Task: estimate the r2SCAN+U result for FeNb2O9Sr3 [P-1].
Answer: CBM effective mass 1.10 m_0

Task: estimate the r2SCAN result for the complex formed by Ge incorporated on the La sublattice and Ge incorporated on the La sublattice in hexagonal La2O3.
Answer: pair binding energy (positive = bound) for Ge(La)^• + Ge(La)^• -> (Ge(La)–Ge(La))^•• -0.12 eV, pair binding energy (positive = bound) for Ge(La)′ + Ge(La)^• -> (Ge(La)–Ge(La))^× 0.75 eV and pair binding energy (positive = bound) for Ge(La)′ + Ge(La)′ -> (Ge(La)–Ge(La))′′ 0.24 eV

Q: What does PBEsol + SOC give for antiperovskite CLa3Pb?
A: The Tc with μ* = 0.10 is 5.1 K and the Tc with μ* = 0.16 is 2.8 K.

Task: estimate the r2SCAN result for the Ca2O4Sn(111) surface [Pbam] (top layer 2 O, then CaO, from the bulk band edges).
Answer: E_vac − E_CBM 2.02 eV

Q: What does r2SCAN give for the AlCoMn(021) surface [Cmcm]?
A: The surface energy σ is 2.10 J/m2.

Task: estimate the r2SCAN result for DyPtSi [Pnma].
Answer: shear modulus G 68.5 GPa, Young's modulus of elasticity 177 GPa, Poisson ratio 0.29, density 11.5 g/cm³, bulk modulus 140 GPa and A_U 0.27

Task: estimate the r2SCAN+rVV10 result for PtAuTe4 [P-3m1].
Answer: V/N 25.4 Å³/atom

Task: estimate the r2SCAN result for AlAu2Cu3 [Cmmm].
Answer: ħω_p 6.92 eV, Fermi-surface rms average of v_F 9.39 ×10⁵ m/s, ρ·λ 9.94 ×10⁻¹⁶ Ω m², plasma frequency along the direction where it is lowest 6.67 eV, Drude plasma energy (maximum over directions) 7.09 eV and ρλ along the most favorable axis 9.60 ×10⁻¹⁶ Ω m²

Task: estimate the r2SCAN+U+rVV10 result for K4W2OCl10 [I4/mmm].
Answer: V/N 25.7 Å³/atom
Experimentally, it has a volume of 26.40 Å³/atom (diffraction).

Task: estimate the r2SCAN result for VP4/3C-SiC (100).
Answer: interface energy E_int 1.60 J/m2

Q: What does r2SCAN + SOC give for Lu(OH)Se [P21/m]?
A: The valence-band spin-splitting energy is 0.00 meV, the spin-splitting coefficient α_VB is 0.00 eV Å, the spin splitting of the conduction band is 0.00 meV and the CB spin-splitting coefficient α is 0.00 eV Å.

Q: What does r2SCAN give for Zr2Pd2InSb [I-42d]?
A: The highest longitudinal piezoelectric constant e is 0.11 C/m2, the maximum longitudinal piezoelectric strain coefficient is 0.9 pC/N, the largest shear component of the piezoelectric strain tensor is 1.5 pC/N, the magnitude of the hydrostatic piezoelectric coefficient d_h is 0.0 pC/N, the longitudinal piezoelectric g constant maximised over direction is 4.0 mV m/N and the max. thickness-mode k² is 0.0 %.

Task: estimate the r2SCAN+rVV10 result for Bi3In2Mg2 [P-1].
Answer: ħω_p 4.04 eV, Fermi-surface rms average of v_F 8.25 ×10⁵ m/s, ρ·λ 26.8 ×10⁻¹⁶ Ω m², plasma frequency along the direction where it is lowest 2.19 eV, Drude plasma energy (maximum over directions) 5.31 eV and ρλ along the most favorable axis 16.4 ×10⁻¹⁶ Ω m²

Task: estimate the r2SCAN+U result for EuO5SiV [P-1].
Answer: magnetization M 0.00 μ_B/atom

Task: estimate the r2SCAN result for Pt2Sc2Si3 [Cmcm].
Answer: volume-normalised absorption cross-section of a small spherical particle in water over 400–700 nm 12 μm²/μm³ and volume-normalised absorption cross-section of a small spherical particle in water over 700–1350 nm 5.3 μm²/μm³

Task: estimate the r2SCAN result for B4NbW2 [Immm].
Answer: electric field gradient (EFG) V_zz at niobium nuclei 2.84 ×10²¹ V/m², (V_xx − V_yy)/V_zz at the Nb site 0.24, modulus of the niobium nuclear quadrupole coupling e²Qq/h 22.0 MHz, highest NQR transition frequency for Nb 3.65 MHz, electric field gradient (EFG) V_zz at tungsten nuclei 7.90 ×10²¹ V/m² and (V_xx − V_yy)/V_zz at the W site 0.43

Q: What does r2SCAN give for InLaO6W [P-31c]?
A: The modulus of the indium nuclear quadrupole coupling e²Qq/h is 74.3 MHz, the highest NQR transition frequency for In is 12.4 MHz, the electric field gradient (EFG) V_zz at tungsten nuclei is 3.54 ×10²¹ V/m², the (V_xx − V_yy)/V_zz at the W site is 0.00, the electric field gradient (EFG) V_zz at oxygen nuclei is -1.83 ×10²¹ V/m² and the (V_xx − V_yy)/V_zz at the O site is 0.92.

Q: What does r2SCAN+rVV10 give for AgSrTe2 [I4/mmm]?
A: The average QTAIM charge of Ag is 0.07 e, the average QTAIM charge of Sr is 1.46 e and the average QTAIM charge of Te is -0.77 e.

Task: estimate the r2SCAN+D3(BJ) result for C18H12N2S2 [P-1].
Answer: V/N 10.4 Å³/atom

Q: What does r2SCAN+rVV10 shifted to the HSE06 gap give for ClCs2F [R-3m]?
A: The ordinary refractive index at 589 nm is 1.59 and the n_c(589 nm) is 1.61.

Task: estimate the r2SCAN result for the Ge16O48Ti7W(110) surface [P1].
Answer: surface energy σ 0.75 J/m2

Task: estimate the r2SCAN+rVV10 result for Ba3P4Sn2 [C2/c].
Answer: CBM effective mass 0.24 m_0

Q: What does r2SCAN give for Ni2Pt3Cu [P4/mmm]?
A: The magnitude of m_s(Ni) with SOC is 0.99 μB and the net spin magnetic moment including spin–orbit interaction is 2.80 μB per formula unit.

Q: What does r2SCAN + SOC give for conduction-band electrons in D022 Al3Nb [I4/mmm] (remark: The undoped crystal's own electrons and holes change the coefficient by 10 μV/K or more up to 10²⁰ per cm³ at 300 K, up to 10²⁰ at 600 K and up to 10²¹ at 900 K, and the second set's often at heavier doping and lower temperature too. Those values, of which some even have their sign reversed, hang on the overlap, and on giving electrons and holes the same relaxation time. HSE06 gives these bands no gap)?
A: The thermopower S with 1e+18 carriers/cm³ at 300 K is 1 μV/K, the thermopower S with 1e+19 carriers/cm³ at 300 K is 1 μV/K, the thermopower S with 1e+20 carriers/cm³ at 300 K is -1 μV/K and the thermopower S with 1e+21 carriers/cm³ at 300 K is -14 μV/K.